r2SCAN+rVV10 gives Re₂Rb₃NCl₁₀ (#139) a calculated minimum direct band gap of 1.21 eV and a calculated band gap in the presence of spin-orbit coupling of 1.00 eV. DFT-HSE06 predicts that Ga₃AsS₃ (#9) has a calculated minimum direct band gap of 2.65 eV and a calculated band gap in the presence of spin-orbit coupling of 2.64 eV. DFT-HSE06 predicts that Mn₂Ba₂F₁₁ (#145) has a calculated minimum direct band gap of 2.84 eV. DFT-HSE06 gives SrAu2GeS4 (I222) a calculated minimum direct band gap of 1.81 eV, a calculated band gap in the presence of spin-orbit coupling of 1.43 eV and a calculated SOC-corrected minimum direct gap of 1.76 eV. GW (G₀W₀@r2SCAN) predicts that BaFe2S3 (Pm) has a calculated minimum direct band gap of 1.50 eV, a calculated band gap in the presence of spin-orbit coupling of 1.49 eV, a renormalisation factor Z at the valence-band maximum of 0.66 and a quasiparticle renormalization factor Z at the CBM of 0.66. Measurements on BaFe2S3 (Cmcm) find a band gap of 0.16 eV (Arrhenius fit of resistivity). DFT-HSE06 gives IrLaF₆ (#225) a calculated minimum direct band gap of 4.47 eV, a calculated band gap in the presence of spin-orbit coupling of 4.15 eV and a calculated SOC-corrected minimum direct gap of 4.19 eV. GW (G₀W₀@r2SCAN) predicts that VHfF₆ (#225) has a calculated minimum direct band gap of 4.88 eV, a calculated band gap in the presence of spin-orbit coupling of 4.82 eV, a renormalisation factor Z at the valence-band maximum of 0.71 and a quasiparticle renormalization factor Z at the CBM of 0.87. DFT-HSE06 gives Hg4MnSe5 (I-4) a calculated minimum direct band gap of 0.53 eV. DFT-HSE06 gives Bi₂Mg₂Ca (#164) a calculated minimum direct band gap of 1.06 eV and a calculated band gap in the presence of spin-orbit coupling of 0.45 eV. DFT-HSE06 gives C₆H₆Br₂O₃ (#15) a calculated minimum direct band gap of 4.59 eV and a calculated band gap in the presence of spin-orbit coupling of 4.08 eV. DFT-HSE06 predicts that SrGeOSe₂ (#19) has a calculated minimum direct band gap of 3.44 eV and a calculated band gap in the presence of spin-orbit coupling of 3.39 eV. Measurements on SrGeOSe2 (P212121) find a band gap of 3.16 eV (orthorhombic) and a band gap of 3.16 eV (UV-vis diffuse reflectance). DFT-HSE06 predicts that Ga₅CuO₈ (#216) has a calculated minimum direct band gap of 0.39 eV. DFT-HSE06 gives Rb2SrCaAs2 (P-4m2) a calculated minimum direct band gap of 1.94 eV and a calculated band gap in the presence of spin-orbit coupling of 1.77 eV. DFT-HSE06 gives C₁₁H₁₆O₆ (#4) a calculated minimum direct band gap of 5.83 eV and a calculated band gap in the presence of spin-orbit coupling of 5.82 eV. DFT-HSE06 gives Cu₂SiTe₂S (#36) a calculated minimum direct band gap of 1.12 eV. vdW-DF3-opt2 predicts that α-calcium difluoride has a calculated minimum direct band gap of 7.42 eV. As measured, it has a smallest direct gap of 12.1 eV (far-UV reflectance).